Calculated properties

* LaReN3 in R-3c: optB86b-vdW mass density 9.96 g/cm³, energy relative to competing phases -92 meV/atom, total DOS at the Fermi energy 0.23 per eV per atom
* Sr$_3$Bi$_2$Al$_2$O$_3$ in P6$_3$, hexagonal: r2SCANh calculated energy band gap 2.01 eV
* BeTe in F-43m, on the r2SCAN structure: DFT (PBEsol) (remark: on the structure from r²SCAN) electronic contribution to the dielectric constant 7.48; vs experiment: electronic permittivity = 6.9
* TaCr$_2$B$_6$ in P6/mmm, hexagonal: DFT (r2SCAN) modulus of rigidity 215 GPa, Young's modulus of elasticity 502 GPa, Poisson ratio (ν) 0.17, mass density 7.71 g/cm³, incompressibility K 248 GPa, elastic anisotropy index Aᵁ 0.21
* KMgSb in P4/nmm, tetragonal: hybrid DFT (HSE06) electronic contribution to the dielectric constant 6.67, index of refraction 2.58, n$_{max}$ − n$_{min}$ 0.358, reflectivity below the band gap 0.195, electronic polarizability α$_e$ 14.7 Å³ per formula unit
* AlB2-type TiB$_2$ in P6/mmm, hexagonal: rev-vdW-DF2 elastic constant C$_{33}$ 453 GPa, elastic constant C$_{44}$ 263 GPa, elastic constant C$_{66}$ 292 GPa; vs experiment: C33 = 440 GPa (hexagonal, single crystal, 298 K), C44 = 260 GPa (single crystal, dynamic resonance), C66 = 302.7 GPa (resonant ultrasound spectroscopy)
* Ti2Mo2N3 in I4/mmm: hybrid DFT (HSE06) ΔE$_f$ -1.11 eV per atom
* ordered W$_{0.5}$Mo$_{0.5}$Se$_2$ in R3m, rhombohedral: r2SCAN+rVV10 (remark: without LO-TO splitting) ω$_{max}$(Γ) 354 1/cm
* Mo$_{12}$NiSi$_3$ in Pmmm, orthorhombic: DFT (r2SCAN) plasma frequency ω$_p$ 3.63 eV, RMS Fermi velocity 4.03 ×10⁵ m/s, resistivity–mean free path product (ρλ) 16.2 ×10⁻¹⁶ Ω m², lowest plasma frequency ω$_p$ 2.60 eV, ħω_p (max) 4.10 eV, figure of merit ρλ along the optimal transport axis 12.9 ×10⁻¹⁶ Ω m²
* RbAgF$_3$ in I4/mcm, tetragonal: r2SCAN + spin-orbit coupling (remark: The undoped crystal's own electrons and holes change the coefficient by 10 μV/K or more up to 10²¹ per cm³ at 300 K, up to 10²¹ at 600 K and up to 10²¹ at 900 K, and the second set's often at heavier doping and lower temperature too. Those values, of which some even have their sign reversed, hang on the overlap, and on giving electrons and holes the same relaxation time. r2SCAN can close a real gap. HSE06 gives these bands no gap) intrinsic Seebeck coefficient at 300 K -9 uV/K, intrinsic Seebeck coefficient at 600 K -8 uV/K, intrinsic Seebeck coefficient at 900 K -2 uV/K
* Cs$_2$CdGeSO$_3$ in P1, triclinic: MACE-MPA-0 (machine-learned potential) isotropic shear modulus μ (Hill approximation) 13.14 GPa, polycrystalline Young's modulus (Hill) 34.88 GPa, frequency of the highest optical mode at Γ in the computed cell 686.1 1/cm, Cs$_2$CdGeO$_4$–Cs$_2$CdGeS$_4$ mixing energy (I$\bar{4}$ endmembers as reference) 19.41 meV/atom, Poisson's ratio (Hill) 0.328, longitudinal wave velocity of the polycrystalline aggregate 3.310 km/s
* HoMo$_3$B$_7$ in Pnma, orthorhombic: DFT (r2SCAN) electronic DOS at the Fermi energy 0.24 per eV per atom
* PdSe in R3m, rhombohedral: DFT (r2SCAN) luminous transmittance of a 10 nm thick film 27 %, spectral extent of optical hyperbolicity 0.00 eV, mean imaginary part of the interband dielectric function from 800 to 2500 nm 34
* Ga$_2$PoSe$_4$ in I4/m, tetragonal: r2SCAN+rVV10 shifted to the HSE06 gap calculated onset energy in excess of the band gap E$_g$ 0.49 eV, threshold energy for direct absorption of 10 per micrometer 2.83 eV, α at 589 nm (direct transitions only) 0.00 per μm, ideal PCE at 0.5 μm absorber thickness (direct transitions only) 8.7 %
* Pa$_2$Os$_2$In in P4/mbm, tetragonal: DFT (r2SCAN) CIELAB lightness L* 82, a* (CIELAB colour) 3, color parameter b* 0.00, C*$_{ab}$ 3
* BaY$_2$MgO$_5$ in Pnma, orthorhombic: r2SCAN+rVV10 magnetization M 0.00 μB per atom
* YZn$_4$Ge$_2$ in P6$_3$/mmc, hexagonal: DFT (r2SCAN) volume 19.6 Å³ per atom
* CsPd(SO4)2 in P-1: DFT (r2SCAN) O 2p orbital occupancy per atom 4.8, band center ε_2p − E$_{VBM}$ of occupied O states -3.23 eV
* La$_2$ZrSe$_5$ in Pnma, orthorhombic, at 600 K: r2SCAN+rVV10 frequency at which the normalised accumulated lattice thermal conductivity reaches 50% 42 1/cm, frequency at which the normalised accumulated lattice thermal conductivity reaches 90% 122 1/cm
* TiCo$_2$B$_4$ in Immm, orthorhombic: DFT (r2SCAN) nearest-neighbour B–B distance 1.77 angstrom, Co–B nearest-neighbor distance 2.01 angstrom, Ti–B nearest-neighbor distance 2.32 angstrom
* cubic perovskite KMnCl$_3$, at 2 GPa: HSE06+BSE binding energy of the lowest zero-momentum exciton 1.133 eV, first bright exciton energy E$_X$ 4.546 eV, index of refraction n at a wavelength of 589 nm accounting for electron-hole attraction 1.812
* TiV$_3$O$_8$ in Cc, monoclinic: hybrid DFT (HSE06) calculated smallest valence-to-conduction band separation at the same k-point 2.35 eV
* Y2Cu4GaGe3 in P-4m2: DFT (r2SCAN) Ga 4p orbital occupancy per atom 2.4, gallium 4p band centre (filled states only, Fermi level at zero) -3.73 eV, Ge 4s orbital occupancy per atom 1.4, germanium 4s band centre (filled states only, Fermi level at zero) -9.17 eV, Ge 4p orbital occupancy per atom 3.3, germanium 4p band centre (filled states only, Fermi level at zero) -3.38 eV
* ordered GaP$_{0.5}$As$_{0.5}$ in P1, triclinic, substitutional Ge on the Ga site (site 3 of 4), under +2% of biaxial strain in the (010) plane ({110} on the underlying cubic axes), 1 in 16: DFT (PBEsol) calculated maximum gap around the Fermi energy 0.470 eV, calculated ε(lowest unoccupied) − ε(highest occupied) 0.000 eV; vs experiment: undoped GaP0.5As0.5 (alloy, F-43m): band gap = 2.0 eV (300 K)
* Pd$_3$Fe$_7$ in C2/m, monoclinic, no spin: MVS N(E) within ~0.4 eV of E$_F$ 1.949 states/eV per atom
* Zn$_2$GaAl$_3$O$_8$ in R$\bar{3}$m, rhombohedral, +2.4% biaxial strain in the (0001) plane, other dimensions held: hybrid DFT (HSE06) calculated energy band gap 5.07 eV
* K2MnVF6 in Fm-3m: hybrid DFT (HSE06) calculated smallest valence-to-conduction band separation at the same k-point 3.49 eV
* Mg$_2$ScPd in Cmcm, orthorhombic, substitutional Ti on the Sc site, 1 in 6: hybrid DFT (HSE06) substitutional energy 1.37 eV
* hexagonal perovskite Ba$_5$Ta$_4$O$_{15}$: DFT (r2SCAN) calculated smallest valence-to-conduction band separation at the same k-point 3.64 eV
* Cd2SnO4 in C2/m: SevenNet-l3i5+D3(BJ) (machine-learned potential) (remark: without LO-TO splitting) ω$_{max}$(Γ) 601 1/cm
* Sc$_6$BiAs$_2$S$_3$ in C2/m, monoclinic: DFT (r2SCAN) Sc-3d N(E$_F$) per eV per Sc atom 0.66, Bi-6s N(E$_F$) per eV per Bi atom 0.004, Bi-6p N(E$_F$) per eV per Bi atom 0.16, As-4s N(E$_F$) per eV per As atom 0.003, As-4p N(E$_F$) per eV per As atom 0.063, S-3p N(E$_F$) per eV per S atom 0.050
* YRh$_2$NiB in P4/mmm, tetragonal, +2% uniaxial strain along [100]: r2SCAN-L calculated energy band gap 0.00 eV